Computed values

As measured, AlN (P63mc) has a longitudinal speed of sound of 10.4 km/s and a transverse speed of sound of 6.4 km/s (from the single-crystal elastic constants). As measured, AlN (wurtzite, P63mc) has a Knoop hardness of 1200 kgf/mm² (300 K) and a Debye temperature of 1150 K. We ran r2SCAN meta-GGA on cubic aluminium nitride in F-43m and found that its Vickers hardness (empirical estimate) is 20.09 GPa, its longitudinal speed of sound in a polycrystal is 10.92 km/s, its transverse speed of sound in a polycrystal is 6.380 km/s and its elastic Debye temperature is 964.8 K.